formula  space group  system  functional  remark  result  measured
RbSc5S8  C2/m  -  HSE06  -  calculated minimum direct energy gap 2.70 eV; calculated electronic band gap Eg with SOC included 2.51 eV  -
pyrochlore Mn2In2O7  -  -  HSE06  -  calculated bandgap 2.65 eV  -
B19 MoRh  Pmma  (001) surface, 14.3 Å film  SevenNet-l3i5 (machine-learned potential)  -  surface energy 1.91 J m⁻²  -
Ca1 P2 Zr1(11-20)  R3m  9.4-Å-thick slab  optB86b-vdW  doubtful: it includes the strain energy of another functional's geometry  surface energy 1.35 J m⁻²  -
Fe5 Ge1 Ni6  Immm  -  r²SCAN  -  net magnetic moment μ 1.50 μ_B/atom  -
Fe1 Ga12 Ru3  Amm2  under biaxial strain of +3.6% in the (001) plane  PET-MAD-S 1.6 (machine-learned potential)  -  frequency of the lowest Γ-point optical mode (negative values denote imaginary frequencies) 60.55 cm^-1  -
C1 In1 V2  P6_3/mmc  -  r²SCAN  -  E_f -0.46 eV atom⁻¹  -
Hf3TiFe8  R3m  -  r²SCAN  -  elastic constant C11 287 GPa; elastic constant C12 89.1 GPa; elastic constant C13 79.2 GPa; elastic constant C33 296 GPa; elastic constant C44 87.7 GPa; elastic constant C14 -14.3 GPa  -
B2 Rh5 Sc2 V1  P4/mbm  -  r²SCAN  -  DOS at the Fermi level 0.23 per eV per atom  -
C2 Ge1 Si7  Cm  -  PET-OMat-S (machine-learned potential)  -  bulk modulus K 110 GPa  -
zinc-blende CdS  F-43m  -  r²SCAN  -  V/N 25.3 Å³ per atom  volume = 24.81 Å³/atom (diffraction)
Mn3Ni20P6  Fm-3m  -  r²SCAN with spin–orbit coupling  -  μ₀M_spin 0.52 T  -
Ir1 Nb1 O6 Sr2  P2_1/m  -  r²SCAN  -  elastic constant C11 253 GPa; elastic constant C12 112 GPa; elastic constant C13 207 GPa; elastic constant C22 306 GPa; elastic constant C23 97.2 GPa; elastic constant C33 299 GPa  -
Ag1 Fe1 Zn2  P4/mmm  -  r²SCAN  -  G-modulus 32.7 GPa; E-modulus 89.8 GPa; Poisson coefficient 0.37; ρ_calc 8.66 g cm⁻³; hydrostatic bulk modulus 117 GPa; universal anisotropy factor AU 7.4  -
Br1 H2 Tb1  R-3m  -  r²SCAN+rVV10 shifted to the HSE06 gap  4f levels left out  calculated absorption threshold measured from the band-gap energy 0.30 eV; absorption threshold for vertical transitions at α = 10 μm⁻¹ 2.73 eV; α at 589 nm (direct transitions only) 0.00 per μm; ideal solar cell efficiency η (thickness L = 0.5 μm, direct absorption) 7.7 %  -
C8H16N2O12Se2V2  P-1  -  HSE06  -  largest sphere-integrated V moment magnitude 0.70 μ_B; largest sphere-integrated O moment magnitude 0.11 μ_B  -